Computed values

monoclinic Br4I2Na3Y [P21/c]; an estimate of Ce³⁺'s light (r2SCAN+U ΔSCF and a learned potential's force constants); predicted Stokes shift ΔS of the Ce³⁺ activator: 0.08 eV; estimated bandwidth of each component of the Ce³⁺ emission doublet at 300 K: 110 meV
rhombohedral O9Sc4Sr3 [R3]; an estimate of Ce³⁺'s light (PBEsol ΔSCF and a learned potential's force constants); predicted Stokes shift ΔS of the Ce³⁺ activator: 0.42 eV; estimated bandwidth of each component of the Ce³⁺ emission doublet at 300 K: 268 meV